With PBEsol ΔSCF, scaled to measurement, we obtain for Gd1 O4 Rb2 Sc1 [P2/c] a Ce³⁺ 4f→5d_1 excitation energy of 2.16 eV and a Ce³⁺ 5d–4f emission energy of 1.85 eV.